ordered Zr1.5Ti0.5CSn [P3m1], neutral Sn_Ti defect, periodic cell with 32 atoms
functional: DFT (r2SCAN)
density of states within about 0.4 eV of the Fermi level: 0.399 states/eV per atom

KVO2(IO3)2 [P21/c]
functional: DFT (r2SCAN)
energy above hull: 0.0 meV/atom
cohesive energy: 3.78 eV/atom
density: 4.15 g/cm³
formation energy with spin-orbit coupling: -1.208 eV/atom

Na2CaMnF6 [R3]
functional: r2SCAN+U
calculated band gap: 4.06 eV

non-crystalline 55.2Ta2O5-35.2Y2O3-9.5HfO2 (mol%)
functional: r2SCAN+rVV10
remark: a learned potential made the glass
harmonic heat capacity (100 K): 0.141 J/(g K)
harmonic heat capacity (150 K): 0.207 J/(g K)
harmonic heat capacity (200 K): 0.258 J/(g K)
harmonic heat capacity (250 K): 0.296 J/(g K)
harmonic heat capacity (300 K): 0.324 J/(g K)
harmonic heat capacity (400 K): 0.360 J/(g K)

Y3Pt7Ag2 [R-3m]
functional: DFT (r2SCAN)
colour CIELAB (L*): 82
colour CIELAB (a*): -2
colour CIELAB (b*): -2
colour CIELAB (C*): 3

Y2O2(CN2) [P63/mmc], at 300 K
functional: DFT (r2SCAN)
lattice thermal conductivity within one 100 nm grain (a): 8.3 W/(m K)
lattice thermal conductivity within one 100 nm grain (b): 8.3 W/(m K)
lattice thermal conductivity within one 100 nm grain (c): 3.9 W/(m K)

KO [Cmce], under uniaxial strain of +1.5% in the [100] direction
functional: DFT-PBEsol
volume: 18.7 Å³/atom
experiment: unstrained KO (Cmce): volume 19.10 Å³/atom (diffraction)

Ta4GaTe2Se2S4 [Imm2]
functional: optB88-vdW
density of states within about 0.4 eV of the Fermi level: 0.346 states/eV per atom

BaFeOsP2 [I-4m2]
functional: DFT (r2SCAN)
formation energy: -0.79 eV/atom

BaRuGa2Al [P4/mmm]
functional: DFT (r2SCAN)
field gradient Vzz (Ba): 0.58 ×10²¹ V/m²
field gradient's asymmetry (Ba): 0.00
quadrupole coupling size (Ba): 3.32 MHz
highest NQR line (Ba): 1.66 MHz
field gradient Vzz (Ru): 0.41 ×10²¹ V/m²
field gradient's asymmetry (Ru): 0.00

CuHg2BS4 [I-4]
functional: PET-OMAD-S (machine-learned potential)
shear modulus (Hill average): 26.02 GPa
Young's modulus (Hill average): 70.47 GPa
elastic constant C11: 107.4 GPa
elastic constant C12: 72.12 GPa
elastic constant C13: 70.43 GPa
elastic constant C33: 90.03 GPa

Rb2WF7 [Pmn21]
functional: r2SCAN+U shifted to the HSE06 gap
calculated onset above band gap: 3.78 eV
onset of direct absorption at 10 per μm: 6.23 eV
direct absorption at 589 nm: 0.62 per μm
efficiency of an ideal solar cell 0.5 μm thick by direct absorption: 1.1 %